Crystal  Space group  Case  observed  Functional  Theoretical bandgap [eV]
InAlSTe  Pm  -0.5% biaxial strain in the (001) plane  -  r2SCAN0  1.82
Sn2Sb2Te5  P-3m1, No. 164  -  -  HSE  0.44
NpSb2O6  C2/m, No. 12  -  -  HSE  2.01
La2Cu3AuGe4  P-4m2, No. 115  -  -  r²SCAN  0.00
zinc-blende AlAs  F-43m  +0.75% biaxial strain in the (001) plane  unstrained AlAs (F-43m): band gap 2.16 eV  DD-RSH-CAM  2.06
forsterite (magnesium orthosilicate)  Pnma, No. 62  -  band gap 8.8 eV (forsterite)  r2SCAN0  8.07
Ag5AuF4  Cm, No. 8  -  -  HSE  2.03
zinc-blende magnesium telluride  -  +1.2% axial strain in the [110] direction  unstrained MgTe (zincblende, F-43m): band gap 3.4 eV (direct, low temperature)  DFT-LDA  2.36
Ti6IrCo  I4/mmm, No. 139  applied [110]–[001] shear of +4.5%  -  GGA-PBEsol  0.00
Ca4PBiBr2  P2/m, No. 10  -  -  DSH  1.69
PtAu4Ag  Cmc2_1, No. 36  -  -  DFT-LDA  0.00
Sc2SnSe  Pmmn  -  -  HSE  0.00
ZrNi2Cu3  P6/mmm, No. 191  -  -  HSE  0.00
Pd6Cu2B  Fm-3m, No. 225  -  -  r2SCAN+rVV10  0.00
elpasolite Rb2KInF6  -  -  -  r²SCAN  6.27
Nb4WCr3N4  Amm2, No. 38  +0.5% axial strain in the [100] direction  -  HSE12  0.00
RbAgMoCl6  P312  -  -  HSE  1.14
Cd3S2Te  Cm, No. 8  ε_biax = +3% in the (001) plane  -  HSE  1.40
MnIn4SnS8  R3m, No. 160  -  -  r²SCAN  0.00
Sr3Ga3Al2  Pnma, No. 62  -  -  r²SCAN  0.00
Ca3Ce2TiP6  C2/m, No. 12  -  -  HSE  0.60
V11Fe  Immm  -  -  HSE  0.00
Mg4RhPd2Ag  R-3m, No. 166  -  -  DFT-LDA  0.00
Sr2Ag2Ga  C2/m, No. 12  -  -  r²SCAN  0.00
ErOCl  P4/nmm, No. 129  -  -  HSE  3.79
Nb2GaSn3  Fdd2, No. 43  in the Nb2Sn3Pb lattice  -  HISS+SOC  0.00
ZnO  R3m  -  ZnO (wurtzite, P63mc): band gap 3.35 eV (300 K, direct)  PBE0  3.17
MgSc2Ir  P4/mmm, No. 123  -  -  HSE  0.00
NaBrF2  R-3m, No. 166  -  -  SCAN+rVV10  1.76
Mg2PtZn  P6_3/mmc, No. 194  -  -  r2SCAN+D3(BJ)-ATM  0.00
Sr2MgBiP  Cmc2_1, No. 36  -  -  HSE  1.34
C14H20Se4  P21/c  -  -  HSE  4.11